Computed values

Within DFT-PBEsol, RuTi (No. 221) (fixed ZrRu cell) (remark: doubtful) is found to have a Fermi-surface average of v<sub>F</sub> of 5.211 10⁵ m/s.
Na<sub>2</sub>PdSe<sub>2</sub> (No. 36) (gap: own, wavelength: 2000, thickness: 500) was studied in DFT-r2SCAN, where its calculated absorption onset relative to the band gap equals 0.51 eV, its calculated Kane energy parameter of the lowest vertical band-to-band transition equals 0.21 eV, its polarization anisotropy of the absorption onset equals 0.09 eV, its absorption coefficient at 2000 nm equals 0.00 per μm and its photovoltaic efficiency limit for an absorber thickness of 500 nm equals 17.8 %.
Experimentally, InP (F-43m) has a volume of 25.03 Å³/atom (diffraction). zinc-blende InP was studied in SevenNet-l3i5+D3(BJ) (machine-learned potential), where its average volume per atom equals 25.6 Å³ per atom.
Within MACE-MPA-0 (machine-learned potential), HfN<sub>2</sub>Ti (No. 187) is found to have a wavenumber of the lowest-lying optical phonon at the Brillouin zone centre (negative if imaginary) of 179.7 cm-1.
InLiMg<sub>2</sub> (No. 216) was studied in DFT-r2SCAN, where its calculated density equals 3.42 g/cc, its cohesive energy (E<sub>coh</sub>) equals 2.03 eV per atom and its N(E<sub>F</sub>) equals 0.281 per eV per atom.
Within r2SCAN+rVV10, CuGeSc (No. 189) is found to have an average volume per atom of 15.9 Å³ per atom.
Within rev-vdW-DF2, O<sub>5</sub>SY<sub>4</sub> (No. 164) is found to have a magnetic moment of 0.00 Bohr magnetons per atom.
Au<sub>2</sub>CuIn<sub>3</sub>Sc<sub>3</sub> (No. 189) was studied in DFT-r2SCAN, where its enthalpy of formation equals -0.68 eV per atom.
Within r2SCAN+rVV10, Cl<sub>2</sub>KNa (No. 166) is found to have a magnetic moment of 0.00 Bohr magnetons per atom.
Within DFT-r2SCAN, CuFLuSb (No. 129) is found to have a calculated density of 9.12 g/cc, a ΔE vs. competing phases of 169 meV atom⁻¹ and a cohesive energy (E<sub>coh</sub>) of 4.61 eV per atom.
When Cl6K2Te (phase not stated) is measured, the density is 2.645 g/cm³. Within HSEsol, Cl<sub>6</sub>K<sub>2</sub>Te (No. 14) is found to have a calculated min. direct gap of 3.73 eV, a calculated band gap with SOC of 3.37 eV, a calculated density of 2.60 g/cc and a ΔE vs. competing phases of -46 meV atom⁻¹.
Within PET-OMAD-S (machine-learned potential), HgS<sub>2</sub>Zn (No. 160) is found to have an average volume per atom of 22.1 Å³ per atom.
CrLi<sub>3</sub>Ni<sub>4</sub>O<sub>8</sub> (No. 12) was studied in DFT-r2SCAN, where its maximum local magnetic moment equals 2.11 μB, its J<sub>s</sub> equals 0.42 T, its abs(P(E<sub>F</sub>)) equals 100 % and its energy advantage of parallel spin alignment over the best alternative arrangement equals -52 meV per magnetic atom.
Within DFT-PBE, ErPdPtTm (No. 216) (remark: 4f moments left out) is found to have a magnetic moment of 0.00 Bohr magnetons per atom.
Experiment gives CdGeP2 (I-42d) a formation enthalpy of -97.2 kJ/mol. Within DFT (LDA), CdGeP<sub>2</sub> chalcopyrite is found to have an enthalpy of formation of -0.09 eV per atom.
Al<sub>6</sub>Ba<sub>2</sub>S<sub>11</sub> (No. 1) was studied in DFT-r2SCAN, where its calculated density equals 2.92 g/cc, its ΔE vs. competing phases equals 35 meV atom⁻¹ and its cohesive energy (E<sub>coh</sub>) equals 4.63 eV per atom.
Within WC, α-SiZr (001) (d<sub>slab</sub> = 7.9 Å) is found to have an electronic DOS in a window of about ±0.2 eV centered on the Fermi energy of 0.904 states/eV per atom.
Cs2MgBr4 (I4/mmm) was studied in r2SCAN+rVV10, where its enthalpy of formation equals -1.94 eV per atom.
SeTe<sub>2</sub>Zn<sub>3</sub> (No. 156) was studied in DFT-PBEsol, where its calculated density equals 5.626 g/cc, its nearest-neighbor distance averaged over all atoms equals 2.542 Å, its lattice parameter along the a axis equals 4.187 Å, its cell parameter along the c axis equals 20.62 Å and its average distance from the Zn site to its 4 nearest neighbors equals 2.570 Å.
Within DFT-r2SCAN, CaHPZn (No. 186) is found to have an electron-phonon coupling strength calculated with r2SCAN at a hole concentration of 0.05 per atom of 0.31, a logarithmic average phonon frequency ω<sub>log</sub> at 0.05 holes per atom in r2SCAN of 23.7 meV, a T<sub>c</sub> (anisotropic, r2SCAN, 0.05 holes/atom) of 0.1 K and a r2SCAN-calculated critical temperature for superconductivity at a hole doping level of 0.05 per atom of 0.1 K.
Sc4SeTe5 (Cm) was studied in rVV10, where its enthalpy of formation equals -1.10 eV per atom.
Within DFT-PBEsol, Al<sub>3</sub>As<sub>4</sub>In (No. 10) (at 2.5 GPa) is found to have an electronic DOS in a window of about ±0.2 eV centered on the Fermi energy of 0.275 states/eV per atom.
CaI<sub>4</sub>La<sub>3</sub>Si<sub>2</sub> (No. 6) was studied in DFT-r2SCAN, where its enthalpy of formation equals -1.33 eV per atom.
NaFeSe2 (I-42d) was studied in r2SCAN linear response, where its linear-response magnon bandwidth W equals 164 meV, its Curie-Weiss temperature from linear response equals -1225 K and its spin-wave velocity (linear response) equals 61.8 km/s.